When Ta2N (P-31m) is measured, a = 5.255, c = 4.919 Å (trigonal). When Ta2N (hexagonal, P63/mmc) is measured, the density is 15.86 g/cm³ (theoretical density). We ran DFT (r2SCAN) on ditantalum nitride (P-31m) and found that its lattice parameter a is 5.290 Å, its lattice constant c is 4.932 Å, its mass per unit volume is 15.66 g/cc, its mean NN distance is 2.146 Å, its smallest first-neighbour distance of tantalum is 2.142 Å and its longest Ta–X distance (X = first-shell neighbor) is 2.161 Å.
We ran DFT (r2SCAN) on a Zn_Nb center in ferroelectric lithium niobate (R3c) (1 out of 8) and found that its lattice parameter a is 5.131 Å, its lattice constant c is 13.96 Å, its doped-site bond distance d_avg, averaged over the 6 nearest neighbours is 2.070 Å and its per-atom volume change ΔV/V0 is 0.514 %.
In the lab, CuSO4 (Pnma) shows a = 8.396, b = 6.676, c = 4.827 Å (single crystal, 100 K, single-crystal X-ray diffraction, on the paper's own axes). When CuSO4 (Pnma) is calculated with r2SCAN+D4, the lattice parameter a is 8.377 Å, the b lattice parameter is 6.623 Å and the lattice constant c is 4.838 Å.
We ran DFT-PBEsol on Ca4Au3Sb (I4/mmm) and found that its lattice parameter a is 5.166 Å, its lattice constant c is 14.34 Å, its mass per unit volume is 7.577 g/cc and its mean NN distance is 3.113 Å.
When TiPd2NiGe2 (P-4m2) is calculated with DFT (r2SCAN), the lattice parameter a is 3.750 Å, the lattice constant c is 6.438 Å, the mass per unit volume is 8.520 g/cc and the mean NN distance is 2.567 Å.
We ran DFT (r2SCAN) on Zr2Zn3Sn3 (Pmmm) and found that its lattice parameter a is 4.363 Å, its b lattice parameter is 4.308 Å, its lattice constant c is 8.376 Å, its mass per unit volume is 7.750 g/cc, its mean NN distance is 2.959 Å and its average bond length from Sn to its 12 closest atoms is 3.046 Å.
When CoFe6Ni7 (P4/mmm) (pressure: 1.5 GPa) is calculated with DFT (r2SCAN), the lattice parameter a is 2.496 Å, the lattice constant c is 24.77 Å, the mass per unit volume is 8.663 g/cc, the mean NN distance is 2.489 Å and the average Co-site bond length (12 nearest neighbors) is 2.475 Å.
Experimentally, Fe3Ga (Fm-3m) at ambient pressure has a = 5.812 Å. When D03 Fe3Ga (pressure: 4 GPa) is calculated with DFT (r2SCAN), the lattice parameter a is 5.750 Å, the mass per unit volume is 8.289 g/cc, the mean NN distance is 2.490 Å, the smallest first-neighbour distance of gallium is 2.490 Å, the longest Ga–X distance (X = first-shell neighbor) is 2.490 Å and the volumetric strain is -2.259 %.
We ran DFT (r2SCAN) on Co2BiSbO6 (R-3) (spin polarisation off) and found that its lattice parameter a is 5.147 Å, its lattice constant c is 17.36 Å, its mass per unit volume is 6.811 g/cc and its mean NN distance is 2.030 Å.
When AcLaTl2Te3Se (C2/m) (+0.5% equibiaxial strain in (001)) is calculated with hybrid DFT (HSE06), the lattice parameter a is 16.28 Å, the b lattice parameter is 9.391 Å, the lattice constant c is 9.739 Å, the mass per unit volume is 6.674 g/cc, the mean NN distance is 3.235 Å and the smallest first-neighbour distance of tellurium is 3.245 Å.
We ran r2SCAN+rVV10 on SnMoS2Se2 (Pm) (pressure: 2 GPa) and found that its lattice parameter a is 5.593 Å, its b lattice parameter is 3.504 Å, its lattice constant c is 6.615 Å, its mass per unit volume is 5.599 g/cc, its mean NN distance is 2.469 Å and its smallest first-neighbour distance of sulfur is 2.277 Å.
When chalcopyrite-type BeSiP2 is calculated with DFT (r2SCAN), the lattice parameter a is 5.115 Å, the lattice constant c is 10.19 Å, the mass per unit volume is 2.466 g/cc and the mean NN distance is 2.194 Å.